{"formula": "Pb₅HgSSe₅", "sg": "R3, no. 146", "xc": "r²SCAN", "calculated minimum direct energy gap [eV]": 1.414}
{"formula": "CsYHgSe₃", "sg": "Cmcm, no. 63", "case": "uniaxially strained by +1.5% along [010]", "xc": "GW (G0W0@HSE06)", "calculated minimum direct energy gap [eV]": 2.761, "measured": "unstrained CsYHgSe3 (Cmcm): band gap = 2.54 eV (single crystal, (001) face, single-crystal optical absorption)"}
{"formula": "CaLaAsS", "sg": "R3m, no. 160", "xc": "TASK", "calculated minimum direct energy gap [eV]": 1.979}
{"formula": "Bi₂O₃ (bismuth(III) oxide)", "sg": "R3̄c, no. 167", "xc": "PBEsol+D3(BJ)", "calculated minimum direct energy gap [eV]": 2.701, "measured": "Bi2O3 (β, tetragonal, P-421c): band gap = 2.58 eV"}
{"formula": "Fr₆H₂BrCl₃", "sg": "Cm, no. 8", "case": "(100) in-plane biaxial strain of -3%", "xc": "HSE06", "calculated minimum direct energy gap [eV]": 3.606}
{"formula": "Cs₂TlVSe₄", "sg": "I4̄2m, no. 121", "xc": "HSE06", "calculated minimum direct energy gap [eV]": 2.547}
{"formula": "Al₂AsSb", "sg": "P4̄m2, no. 115", "case": "(001) in-plane biaxial strain of +2.4%", "xc": "r2SCANh", "calculated minimum direct energy gap [eV]": 1.379, "strain-induced change in total energy [meV/atom]": 9.139, "⟨σ∥⟩ (tension positive) [GPa]": 2.346}
{"formula": "Li2SiTe3", "sg": "P31m", "xc": "HSE06", "calculated minimum direct energy gap [eV]": 0.694}